tetragonal NaSe2Tl (space group No. 140) | PBEsol, quasi-harmonic to first order, at constant pressure, with the electrons' part, if any | constant-pressure heat capacity at 300 K calculated with PBEsol: 102.8 J/(mol K)
Li3In (space group Fm-3m) | a learned potential, quasi-harmonic to first order, at constant pressure, on a structure that the potential relaxed and DFT didn't | MLIP-predicted specific heat at constant pressure at 300 K: 92.0 J/(mol K)
pyrochlore Nd2O7Pb2, element: Nd | r²SCAN, harmonic | upper-to-lower edge frequency ratio of the lowest phonon band gap (r2SCAN, 1 if no gap): 1.03 | zero-point energy EZP from r2SCAN phonons: 54.3 meV/atom | vibrational contribution to the entropy at 298 K using the r²SCAN functional: 262 J/(mol K) | centroid of the Nd-projected phonon DOS calculated with r2SCAN: 127 cm-1 | average force constant of the Nd atoms from the r2SCAN meta-GGA: 169 N/m | r2SCAN rms vibrational amplitude of Nd per Cartesian direction at 0 K: 0.0331 Å
CdO (space group Fm-3m), at 8 GPa | DFT-PBEsol | mean coefficient of linear thermal expansion at T = 300 K: 8.972 ppm/K | macroscopic Grüneisen parameter at 300 K: 1.692 | constant-pressure heat capacity (Cp) at 300 K: 44.32 J/(mol K) | entropy S at T = 298.15 K: 53.40 J/(mol K); vs observed: CdO (Fm-3m) at ambient pressure: linear thermal expansion coefficient 14.33 10⁻⁶/K (305 to 1005 K), heat capacity 43.43 J/(mol K); CdO (fcc, Fm-3m) at ambient pressure: standard entropy 54.8 J/(mol K) (298 K)
tetragonal InMg2Y (space group No. 123) | r²SCAN, harmonic, at constant volume | molar heat capacity at constant volume at 298 K (harmonic, r²SCAN): 95.2 J/(mol K)
SmSnGe (space group Cmcm) | a learned potential, quasi-harmonic to first order, at constant pressure, on a structure that the potential relaxed and DFT didn't | MLIP-predicted specific heat at constant pressure at 300 K: 74.1 J/(mol K)
cubic BaPt4Sn12 (space group No. 204) | a learned potential, quasi-harmonic to first order, at constant pressure, on a structure that the potential relaxed and DFT didn't | MLIP-predicted specific heat at constant pressure at 300 K: 418 J/(mol K)
monoclinic anhydrous beryllium sulfate (BeSO4) (space group No. 7) | a learned potential, harmonic, at constant volume, on a structure that the potential relaxed and DFT didn't | constant-volume heat capacity CV at 298 K (MLIP, harmonic approximation): 82.2 J/(mol K); vs observed: BeSO4 (α, tetragonal, I-4): heat capacity 85.8 J/(mol K)
orthorhombic silver monoiodide (AgI) (space group No. 62) | PET-MAD, harmonic (on a structure that the potential relaxed and DFT didn't) | upper-to-lower edge frequency ratio of the lowest phonon band gap (machine-learning potential, 1 if no gap): 1 | zero-point energy from a machine-learned potential: 12.7 meV/atom | vibrational entropy at 298 K by a learned potential: 115.6 J/(mol K) | constant-volume heat capacity CV at 298 K (MLIP, harmonic approximation): 49.2 J/(mol K); vs observed: AgI (P63mc): heat capacity 54.4 J/(mol K) (298.15 K, evaluated compilation); AgI (iodargyrite, P63mc): standard entropy 115.5 J/(mol K) (298 K)
cubic elemental chromium (Cr) (space group No. 229), at 8 GPa | PET-OMAD-S (machine-learned potential) | mean coefficient of linear thermal expansion at T = 300 K: 8.068 ppm/K | macroscopic Grüneisen parameter at 300 K: 2.041 | constant-pressure heat capacity (Cp) at 300 K: 22.14 J/(mol K) | entropy S at T = 298.15 K: 21.65 J/(mol K); vs observed: Cr (A2 (bcc), Im-3m) at ambient pressure: heat capacity 23.35 J/(mol K) (298 K); Cr (Im-3m) at ambient pressure: linear thermal expansion coefficient 4.9 10⁻⁶/K (298 K, CRC Handbook value), Grüneisen parameter 1.3 (from cV/beta extrapolated to 0 K), standard entropy 23.77 J/(mol K)
Mg4Hg3Pb (space group Im-3m), element: Hg | PET-OMAD, harmonic (on a structure that the potential relaxed and DFT didn't) | upper-to-lower edge frequency ratio of the lowest phonon band gap (machine-learning potential, 1 if no gap): 1.6 | zero-point energy from a machine-learned potential: 19.1 meV/atom | vibrational entropy at 298 K by a learned potential: 391.2 J/(mol K) | constant-volume heat capacity CV at 298 K (MLIP, harmonic approximation): 194.4 J/(mol K) | mercury phonon band centre from a machine-learned interatomic potential: 46 cm-1 | one-dimensional root-mean-square displacement of mercury at 298 K (MLIP): 0.175 Å
hexagonal PSb3Zr5 (space group No. 193) | PBEsol, quasi-harmonic to first order, at constant pressure, with the electrons' part, if any | constant-pressure heat capacity at 300 K calculated with PBEsol: 218.7 J/(mol K)